[PET-OMAD-S (machine-learned potential)] Na2HCl [P4/mbm]: lowest Γ-point phonon frequency excluding acoustic modes (imaginary reported as negative) = -85.70 1/cm
[PET-OMAD-S (machine-learned potential)] rock-salt ZrC [Fm-3m], at 6 GPa: longitudinal sound velocity vl (polycrystalline) = 7.868 km/s, isotropic aggregate VS = 4.620 km/s, Debye temperature from elastic wave velocities = 659.0 K; vs measured: ZrC (Fm-3m) at ambient pressure: longitudinal speed of sound = 8.24 km/s (298 K), Debye temperature = 587 K (diffraction)
[HSE06] RaBaS₂ [R3̄m]: computed direct band gap = 3.28 eV, theoretical density = 5.16 g cm⁻³, E_hull (compound itself excluded from the hull) = 3 meV atom⁻¹
[PET-OMat-S+D3(BJ) (machine-learned potential)] InGaSe2 [R3m], sheet, 1 layer: cleaving energy = 0.30 J/m^2
[WC] L12 ScGa3 [Pm-3m]: mean density of states in a window of roughly ±0.2 eV centred on EF = 0.427 states/eV per atom
[PBEsol, at 300 K with vibrations] PmInTe₂ [R3̄m]: vibrationally corrected PBEsol equilibrium volume at room temperature = 33.77 Å^3/atom
[PBE+D3(BJ)] Pt₃S₂Se₄ [C2/m], -0.8% (001) biaxial strain: E_strain = 1.501 meV atom⁻¹, avg. in-plane stress (+ = tension) = -1.565 GPa
[TPSS] aluminum nitride (AlN) [F4̄3m]: mean atomic volume = 10.6 Å^3/atom; vs measured: AlN (P63mc): volume = 10.43 Å³/atom (diffraction)
[PBEsol] osmium dioxide (OsO₂) [P4₂/mnm] (remark: without LO-TO splitting): highest-frequency Γ mode without LO–TO splitting = 733 1/cm; vs measured: highest zone-centre phonon = 725 cm⁻¹ (single crystal, 295 K, Raman)
[r2SCAN+rVV10] w-boron nitride (remark: doubtful: it includes the strain energy of another functional's geometry): energy relative to zinc blende = 19.50 meV atom⁻¹
[PBEsol] MgAuSn [P6₃mc]: mean atomic volume = 21.9 Å^3/atom; vs measured: MgAuSn (F-43m): volume = 21.95 Å³/atom (diffraction)
[PBE] MgIrGa₂ [P4₂/mnm]: mean atomic volume = 18.6 Å^3/atom
[r2SCAN+rVV10] PtSnF₆ [R3̄]: mean atomic volume = 14.9 Å^3/atom
[HSE06@PBE] hexagonal rubidium antimonide [P6₃/mmc]: computed Eg = 0.67 eV; vs measured: Rb3Sb (cubic, Li3Bi type, Fm-3m): band gap = 1.0 eV (p-type)
[r2SCAN+rVV10] ordered Na₀.₂₅Li₀.₇₅I [Pca2₁]: lowest zone-center optical phonon frequency = 18 1/cm, highest zone-centre phonon wavenumber with the longitudinal-optical (LO) correction = 336 1/cm
[r2SCAN] Li₂AgF₆ [P2₁/c]: theoretical density = 3.94 g cm⁻³, cohesive energy of the solid = 3.23 eV atom⁻¹
[r2SCAN, harmonic] barium orthotitanate (Ba₂TiO₄) [C2/m]: lowest Γ-point optical phonon frequency (r2SCAN, negative if imaginary) = 54 1/cm, highest zone-centre mode frequency from r²SCAN, neglecting LO–TO splitting = 759 1/cm, softest cell-doubling zone-boundary phonon in r2SCAN (imaginary frequencies given as negative) = 26 1/cm, max. imag. phonon freq. (r2SCAN, listed as negative, 0 if none) = 0 1/cm, maximum phonon frequency (r2SCAN) = 786 1/cm, r2SCAN phonon frequency averaged over all modes = 290 1/cm
[r2SCAN+U] Na₂MnO₃ [C2/m]: site magnetic moment (max.) = 2.68 Bohr magnetons, magnetization = 0.00 T, energy by which FM order is favored over the best competing order = -10 meV per magnetic atom
[r2SCAN] SrPdTeF [P4/nmm]: theoretical density = 6.67 g cm⁻³, E_hull (compound itself excluded from the hull) = 117 meV atom⁻¹, cohesive energy of the solid = 4.37 eV atom⁻¹, total DOS at the Fermi energy = 0.82 per eV per atom
[rSCAN] wurtzite boron arsenide: mean atomic volume = 13.7 Å^3/atom; vs measured: BAs (F-43m): volume = 13.63 Å³/atom (diffraction)
[r2SCAN+U] Sr₂TiReO₆ [P4/mcc]: formation energy per atom = -2.94 eV atom⁻¹
[Boltzmann equation in PET-MAD, on a structure that the potential relaxed and DFT didn't] La2NBrCl2 [C2/m], temperature: 300: MLIP-BTE ⟨κ_lat⟩ at room temperature = 1.08 W/m·K, κL along the highest-κL direction (BTE, MLIP, 300 K) = 1.97 W/m·K, lowest principal lattice thermal conductivity (LTC) at room temperature from a phonon BTE calculation with a machine learning potential (MLP) = 0.58 W/m·K, MLIP-based Boltzmann-transport lattice thermal conductivity anisotropy (highest/lowest direction) at room temperature = 3.39, direction-averaged LTC in the isotopically pure limit at room temperature (MLP-based phonon BTE) = 1.10 W/m·K, average fractional linewidth Γ/ω at room temperature from the phonon BTE with an ML potential = 6.2 %
[Boltzmann equation in PET-MAD, on a structure that the potential relaxed and DFT didn't] LiRhF₄ [P2₁/c], temperature: 300: MLIP-BTE ⟨κ_lat⟩ at room temperature = 5.46 W/m·K, κL along the highest-κL direction (BTE, MLIP, 300 K) = 7.75 W/m·K, lowest principal lattice thermal conductivity (LTC) at room temperature from a phonon BTE calculation with a machine learning potential (MLP) = 3.09 W/m·K, MLIP-based Boltzmann-transport lattice thermal conductivity anisotropy (highest/lowest direction) at room temperature = 2.51, direction-averaged LTC in the isotopically pure limit at room temperature (MLP-based phonon BTE) = 5.47 W/m·K, average fractional linewidth Γ/ω at room temperature from the phonon BTE with an ML potential = 3.5 %
[r2SCAN] Fe₆PtGa [Fm3̄m]: mean atomic volume = 12.7 Å^3/atom
[r2SCAN] CaCo₂Si₂ [I4/mmm]: mean atomic volume = 14.8 Å^3/atom
[r2SCAN+rVV10] BaAg₂SiSe₄ [I222]: pressure coefficient of the mean refractive index = 32.84 10⁻³ per GPa, maximum stress-optic coefficient = 25.65 per TPa, largest longitudinal-mode acousto-optic figure of merit = 65.44 10⁻¹⁵ s³/kg, largest Brillouin scattering figure of merit n⁷p²/ρv = 1581 10⁻⁹ m² s/kg
[PBEsol] cubic cadmium(II) fluoride, external pressure of 5 GPa: C44 = 26.08 GPa, Poisson's ratio (Hill) = 0.378, longitudinal sound velocity vl (polycrystalline) = 5.230 km/s, isotropic aggregate VS = 2.317 km/s, Debye temperature from elastic wave velocities = 334.9 K; vs measured: CdF2 (Fm-3m) at ambient pressure: Debye temperature = 328 K; CdF2 (fluorite, Fm-3m) at ambient pressure: C44 = 22 GPa (single crystal, 295 K), Poisson's ratio = 0.36 (295 K, Hill average of single-crystal constants, ultrasonic pulse), longitudinal speed of sound = 4.829 km/s (295 K, Hill average of single-crystal constants, ultrasonic pulse), transverse speed of sound = 2.274 km/s (295 K, Hill average of single-crystal constants, ultrasonic pulse)
[r2SCAN] RbCoF4 [P4/mmm]: formation energy per atom = -2.52 eV atom⁻¹
[HSE06@PBE] Ga₃NP₂ [Imm2]: computed minimum direct energy gap = 1.154 eV
[HSE06] Cs₂LiNbS₄ [Fddd]: computed Eg = 3.31 eV
[r2SCAN] trilithium hexafluoroaluminate (Li₃AlF₆) [R3]: mean atomic volume = 9.2 Å^3/atom
[PBEsol] wurtzite indium(III) antimonide, (112̄0) face, film thickness 9.2 Å: surface ionization potential (IP) = 4.80 eV; vs measured: InSb (F-43m): surface ionisation energy = 4.8 eV (photoemission threshold)